First-principles data

PBEsol gives B2 AlRu (Pm-3m) (at 2.5 GPa) a ρ(300 K) of 6 μΩ-cm. Experimentally, AlRu (Pm-3m) at ambient pressure has a resistivity of 14.3 μΩ cm (polycrystal, 300 K, van der Pauw).